* cubic TaVMoIr in F$\bar{4}$3m: r2SCAN Fermi-level DOS including spin-orbit effects 0.78 per eV per atom
* monoclinic TlAuCl$_{2}$F$_{2}$ in C2/c: r2SCAN+rVV10 shifted to the HSE06 gap index of refraction at 589 nm for light polarized 38° from the c-axis 2.03, n(589 nm) at 20° from the a axis 2.11, index of refraction along b at a wavelength of 589 nm 2.18
* tetragonal MgCdMnCl$_{6}$ in P4$_{2}$nm: r2SCAN+U electric field gradient V$_{zz}$ at Mg 0.56 ×10²¹ V/m², asymmetry parameter of the electric field gradient at Mg 0.61, absolute value of the nuclear quadrupole coupling constant of magnesium 2.68 MHz, highest Mg NQR frequency 0.755 MHz, electric field gradient V$_{zz}$ at Cd -2.43 ×10²¹ V/m², asymmetry parameter of the electric field gradient at Cd 0.79
* cubic Rb$_{3}$VTe$_{4}$ in I$\bar{4}$3m: PBEsol lowest q = 0 optical phonon frequency ν$_{opt}$ (minus sign if imaginary) 37.20 1/cm, Δn (n$_{e}$ − n$_{o}$) 0.000
* orthorhombic Sr$_{5}$Al$_{2}$F$_{16}$ in Ccce: r2SCAN electric field gradient V$_{zz}$ at Al 0.54 ×10²¹ V/m², asymmetry parameter of the electric field gradient at Al 0.60, absolute value of the nuclear quadrupole coupling constant of aluminum 1.92 MHz, highest Al NQR frequency 0.542 MHz
* trigonal PbB$_{2}$O$_{3}$F$_{2}$ in P31m, at 600 kelvin: r2SCAN cutoff frequency for 50% of the phonon heat transport in 100 nm grains 179 1/cm, cutoff frequency for 90% of the phonon heat transport in 100 nm grains 663 1/cm
* monoclinic Ba$_{3}$MoO$_{6}$ in C2/m, biaxially strained by +1% in the (010) plane: r2SCAN+D3(BJ) static relative permittivity 34.8
* MgSO4·5H2O in P-1: r2SCAN+rVV10 electric field gradient V$_{zz}$ at S 1.45 ×10²¹ V/m², asymmetry parameter of the electric field gradient at S 0.62, absolute value of the nuclear quadrupole coupling constant of sulfur 2.44 MHz, highest S NQR frequency 1.30 MHz
* tetragonal La$_{2}$Pd$_{4}$GaSb$_{3}$ in P$\bar{4}$m2: HSE06 calculated electronic band gap 0.00 eV
* orthorhombic C$_{2}$H$_{6}$Br$_{3}$InSe in Pnma: r2SCAN+rVV10 E_above_hull 43 meV atom⁻¹, cohesive energy 3.43 eV per atom, density ρ 3.36 g/cm³
* KNa2TlBrCl3 in Pm: PBEsol lowest q = 0 optical phonon frequency ν$_{opt}$ (minus sign if imaginary) 46.27 1/cm
* CaAgCuF6 in P-31c: r2SCAN m$_{e}$* 3.60 mₑ
* monoclinic Ti$_{2}$MoS$_{4}$ in C2/m: r2SCAN electric field gradient V$_{zz}$ at Ti -2.42 ×10²¹ V/m², asymmetry parameter of the electric field gradient at Ti 0.01, absolute value of the nuclear quadrupole coupling constant of titanium 14.5 MHz, highest Ti NQR frequency 3.10 MHz, electric field gradient V$_{zz}$ at Mo 7.37 ×10²¹ V/m², asymmetry parameter of the electric field gradient at Mo 0.64
* Ba2AuBi in Fm-3m: r2SCAN+rVV10 phonon cutoff frequency 111 1/cm, highest zone-center longitudinal optical phonon frequency 107 1/cm, ⟨ω$_{ph}$⟩ 61 1/cm, Debye characteristic temperature from the first moment of the phonon spectrum 117 K, maximum phonon gap 0 1/cm, vibrational zero-point energy 11.4 meV atom⁻¹
* monoclinic NiPtSb$_{4}$ in P2/m: r2SCAN ε$_{2}$^inter(0.5 eV) 33, ε$_{2}$^inter(0.75 eV) 16, ε$_{2}$^inter(1 eV) 19, ε$_{2}$^inter(1.25 eV) 23, ε$_{2}$^inter(1.5 eV) 25, ε$_{2}$^inter(2 eV) 34
* trigonal Ba$_{3}$CaSn$_{2}$O$_{6}$ in P$\bar{3}$m1: r2SCAN calculated minimum direct band gap 2.45 eV, calculated SOC-corrected band gap 2.16 eV
* BaSr2MgSi2O8 in P-3m1, F on O's site, site 2d at 1/3 2/3 1.0, in the growth that favours it most: r2SCAN with HSE06 band edges defect formation energy at mid-gap 0.27 eV
* monoclinic Pb$_{2}$Te$_{3}$ in C2/c: r2SCAN+rVV10 m$_{e}$* 0.33 mₑ
* tetragonal YbNi$_{4}$P$_{2}$ in P4$_{2}$/mnm: r2SCAN average atomic basin volume of ytterbium from Bader analysis 13.3 Å³, average atomic basin volume of nickel from Bader analysis 11.1 Å³, average atomic basin volume of phosphorus from Bader analysis 15.0 Å³
* Hf3PN6 in Cmc21: HSE06 + SOC relaxation-time-normalized electrical conductivity of the undoped crystal parallel to the c axis at 300 K 750 ×10¹⁸ per Ω m s, relaxation-time-normalized electrical conductivity of the undoped crystal parallel to the c axis at 600 K 740 ×10¹⁸ per Ω m s, relaxation-time-normalized electrical conductivity of the undoped crystal parallel to the c axis at 900 K 730 ×10¹⁸ per Ω m s
* orthorhombic SrFeAl$_{4}$ in Pmma: r2SCAN mean atomic volume 19.4 Å3/atom
* cubic RaHfO$_{3}$ in Pm$\bar{3}$m: PET-MAD-S 1.6 (machine-learned potential) G$_{VRH}$ 81.06 GPa, polycrystalline Young's modulus (Hill) 205.4 GPa, elastic modulus C$_{11}$ 271.1 GPa, elastic modulus C$_{12}$ 84.56 GPa, elastic modulus C$_{44}$ 73.81 GPa, isotropic Poisson ratio (VRH) 0.267
* C40 TaSi$_{2}$ in P6$_{4}$22: r2SCAN incompressibility 196 GPa [measured: bulk modulus 192.5 GPa (295 K, resonant ultrasound spectroscopy)]
* hcp Hf, biaxially strained by -1% in the (10$\bar{1}$0) plane: HSE06 calculated electronic band gap 0.00 eV [measured: unstrained Hf (P63/mmc): band gap 0 eV (a metal, no gap)]
* orthorhombic ordered SnS$_{0.75}$Se$_{0.25}$ in Pmm2: HSE06 calculated minimum vertical band gap 0.993 eV [measured: SnS0.75Se0.25 (alloy, orthorhombic, Pnma): smallest direct gap 1.2 eV (film, UV-Vis transmission)]
* monoclinic Ti$_{3}$Ni$_{3}$PdAs$_{4}$ in Pm: r2SCAN E$_{f}$ -0.75 eV per atom
* orthorhombic CaZn$_{2}$ in Imma: anisotropic Eliashberg theory in r2SCAN superconducting transition temperature from anisotropic Eliashberg theory with the r2SCAN functional 0.1 K
* tetragonal ordered Ga$_{0.75}$Al$_{0.25}$As in P$\bar{4}$m2, substitutional S impurity at the As site (next to 2 Al and 2 Ga), 1-in-16 replacement: r2SCAN (remark: doubtful) substitutional energy 0.42 eV
* tetragonal Sr$_{2}$InBi$_{5}$ in I4/mmm: r2SCAN+rVV10 bare conduction-electron plasma energy E$_{p}$ 5.87 eV, minimum unscreened ħω_p over polarizations 5.47 eV, lowest-energy plasmon 12.25 eV, −ε$_{1}$/ε$_{2}$ at 633 nm 1.2, solar-weighted absorptance of an optically thick sample 23 %, daylight transmittance of a 10 nm film 25 %
* Y$_{2}$O$_{3}$ glass, substitutional Nb impurity at the Y site, average over sites: HSE06 (remark: this method failed its lab check; a learned potential made the glass) U_eff (q = +1) 0.69 eV, U_eff (q = 0) 0.20 eV
* stibnite (Sb$_{2}$S$_{3}$): optB88-vdW isotropic shear modulus 15.1 GPa, isotropic modulus of elasticity E 38.5 GPa, isotropic Poisson's ratio 0.278, elastic modulus C$_{11}$ 32.1 GPa, elastic modulus C$_{12}$ 17.4 GPa, elastic modulus C$_{13}$ 15.1 GPa
* KZrSe2F in P21/m: r2SCAN+rVV10 calculated electronic band gap 1.50 eV